Calculated properties

ordered ZrFeRhGa0.5Al0.5 [P-4m2]
functional: DFT (r2SCAN)
Néel point: 592 K
T_MF: 732 K
Curie–Weiss temperature: -584 K
spin wave (SW) bandwidth W_SW: 234 meV
maximum magnon velocity: 77 km/s

B4NPAs2 [P-4m2]
functional: SCAN
calculated energy gap: 0.67 eV

a-As31S27Se31Si11
functional: r2SCAN+rVV10
remark: a learned potential made the glass; its conductivities tend to be high
minimum thermal conductivity κ_min at 300 K from the Cahill model: 0.29 W m⁻¹ K⁻¹
κ_min (Cahill-Pohl, high-T limit): 0.30 W m⁻¹ K⁻¹
v_L: 2.38 km/s
shear wave velocity: 1.28 km/s

CdBaO2 [Pnma]
functional: r2SCAN+D4
remark: without LO-TO splitting
highest phonon wavenumber at q = 0 (without LO–TO splitting): 490 cm⁻¹

Au2SrSe2 [C2/c]
functional: DFT (PBEsol)
lowest zone-center optical phonon frequency (negative if imaginary): -29.59 cm⁻¹

Sn2AgNa3O6 [C2/m]
functional: DFT (r2SCAN)
m_e* along a: 0.29 m0
electron effective mass along b: 0.30 m0
effective electron mass along c*: 0.39 m0

VCrLi2S4 [C2/m]
functional: DFT (r2SCAN)
Curie–Weiss temperature: -65 K

Pb2Co2ZrLa [P-3m1]
functional: DFT (PBEsol)
lowest zone-center optical phonon frequency (negative if imaginary): 88.52 cm⁻¹

CoPdPtAu [P4mm]
functional: DFT (r2SCAN)
density of states at the Fermi level with spin-orbit coupling: 0.57 per eV per atom

K2UOs3O12 [C2], 189Os Mössbauer spectrum
functional: DFT (r2SCAN)
site-averaged isomer shift δ_IS referenced to a ¹⁸⁹Ir source: -0.35 mm/s

ordered Na2Li2Hf0.5Ti0.5O4 [P-1]
functional: MACE-MPA-0 (machine-learned potential)
lowest zone-center optical phonon frequency (negative if imaginary): -32.87 cm⁻¹

chalcopyrite silver aluminium sulfide, Si-on-Al substitution
functional: DD-RSH-CAM
(−1/+1) charge transition level above the VBM: 3.38 eV
(−1/+1) charge transition level below the CBM: 0.47 eV

mercury(II) chloride (HgCl2) [Pnma], based on the r²SCAN-rVV10 crystal structure
functional: r2SCAN0
calculated energy gap: 5.12 eV
measured: optical gap = 4.45 eV (300 K, optical absorption edge)

Ti2PdPt [Cmmm]
functional: DFT (r2SCAN)
stiffness matrix element C44: 97.0 GPa
stiffness matrix element C55: 38.1 GPa
stiffness matrix element C66: 95.2 GPa

GeTa2O6 [Cc]
functional: DFT (r2SCAN)
α_a (300 K): 4.6 10⁻⁶/K
axial thermal expansivity (1/b)(db/dT) at 300 K: 1.4 10⁻⁶/K
axial thermal expansivity α_c at 300 K: 4.3 10⁻⁶/K

Os2Y10Br15 [P-1]
functional: r2SCAN+rVV10
total magnetic moment per atom: 0.04 Bohr magnetons per atom

Nb2CuLaO7Br [P4/mmm]
functional: DFT (r2SCAN)
mean density of states in a window of roughly ±0.4 eV centred on E_F: 0.184 states/eV per atom

CsCuS2O8 [C2/m]
functional: r2SCAN shifted to the HSE06 gap
index of refraction at 589 nm for light polarized 22° from the c-axis: 2.47
real part of the refractive index at 589 nm with the electric field 14° off the a axis: 2.86
refractive index at 589 nm in a direction 6° from the b axis: 3.69

ordered In0.125Ga0.875Sb [F-43m], H interstitial
functional: r2SCAN+rVV10, against HSE06's band edges
deepest defect level measured from the nearest band edge: 0.29 eV
depth of the donor charge transition level from the CBM: 0.29 eV
acceptor CTL w.r.t. VBM: 0.33 eV
formation energy of H_i⁺ at the VBM: 1.70 eV

Au3Pd2Mn2 [C2/m]
functional: DFT (r2SCAN)
stiffness matrix element C46: 6.0 GPa

CdSr3O4 [Pm-3m], gap: own, wavelength: 589, thickness: 500
functional: r2SCAN with independent particles and r2SCANh's gap, where absorption reaches 1 per μm
remark: by direct transitions alone, 0.46 eV above the indirect gap
E(α = 1 μm⁻¹): 2.30 eV

CaP2N4 [Cc]
functional: DFT (r2SCAN)
static dielectric constant ε_0: 11.2

Ga3PtCa [I4mm]
functional: DFT (r2SCAN)
average QTAIM atomic volume of Ca: 14.1 Å^3
average QTAIM atomic volume of Pt: 27.3 Å^3
average QTAIM atomic volume of Ga: 18.4 Å^3

Bi2Ba2S5 [C2/m]
functional: hybrid DFT (HSE06)
calculated direct band gap: 2.07 eV
calculated energy gap including spin-orbit interaction: 1.29 eV
calculated direct band gap with SOC: 1.31 eV